compound; space group; case; lab value; method; remark; result
NiSiAsP₂; Cm; -; -; DFT-r2SCAN; -; "mean Bader charge (Ni) 0.04 e; mean Bader charge (Si) 1.28 e; mean Bader charge (As) -0.26 e; mean Bader charge (P) -0.53 e"
kesterite SnZnCu₂Se₄; -; 6 GPa; SnZnCu2Se4 (I-4) at ambient pressure: highest zone-centre phonon = 236 cm⁻¹ (powder, Raman); DFT-r2SCAN; without LO-TO splitting; highest zone-center phonon frequency 252 cm⁻¹
Ga2TiS5; P21/m; -; -; r2SCAN+rVV10; -; formation energy -1.0 eV per atom
AuRbSe; Cmcm; -; -; r2SCAN+rVV10; -; bulk modulus 19 GPa
NiTe₂(0001)/BAs(110) junction; -; -; -; r2SCAN+rVV10; -; "shortest distance across 2.36 Å; interface dipole -0.33 eV"
InZnSc₃; Cmcm; -; -; DFT-r2SCAN; -; calculated band gap 0.0 eV
Sn₄CuPt₂; R3̄m; -; -; DFT-r2SCAN; -; "nearest neighbours (Pt–Cu) 2.58 Å; nearest neighbours (Pt–Sn) 2.69 Å; nearest neighbours (Cu–Sn) 2.81 Å"
AuCu4In; P3m1; -; -; DFT-r2SCAN; -; formation energy 0.2 eV per atom
Mg₂Cd₃S₅; R3m; -; -; DFT-PBEsol; -; lowest optical phonon at the zone centre (negative if imaginary) 31.10 cm⁻¹
YSmS₂Br₂; Pmm2; -; -; r2SCAN+rVV10; -; formation energy -2.3 eV per atom
ordered inverse spinel SnZn₂O₄; P4₁22; H interstitial (Hᵢ), defect formation energy minimized over growth conditions; -; r2SCAN with HSE06 band edges; -; formation energy with Fermi level in mid gap -0.04 eV
TiNbGaC; P-3m1; -; -; DFT-r2SCAN; -; density of states within about 0.2 eV of the Fermi level 0.320 states/eV per atom